DFT results

DFT-r2SCAN run on Ti₆HfAl in P6̄m2, No. 187, +1% biaxial strain in the (0001) plane finished: density of states within about 0.2 eV of the Fermi energy = 0.825 states/eV per atom, energy relative to the unstrained structure = 2.510 meV/atom, average in-plane stress (tensile positive) = 2.176 GPa
r2SCAN+rVV10 run on Li2CdSnSe4 in I-42m finished: theoretical smallest direct gap = 1.68 eV; vs expt.: Li2CdSnSe4 (Pna21): band gap 2.2 eV (powder, diffuse reflectance)
r2SCAN+rVV10 run on F-43m NiMnSb(111) on P63/mmc BN(0001) (remark: this method failed a lab check: work of separation) finished: ideal work of separation = 0.40 J/m²
DFT-HSE06 run on silver(I) telluride in P2₁2₁2₁, No. 19 finished: theoretical energy gap = 0.00 eV; vs expt.: Ag2Te (P21/c): band gap 0.01 eV (absorption derived from THz-to-UV reflectivity)